DFT results

orthorhombic Ni<sub>3</sub>Cu<sub>3</sub>Ga<sub>2</sub> [Pmmm] by DFT (r2SCAN) -> atomic volume 11.5 A^3/atom
zinc-blende AlN by hybrid DFT (HSE06) -> atomic volume 10.4 A^3/atom [experimental value: AlN (P63mc): volume = 10.43 Å³/atom (diffraction)]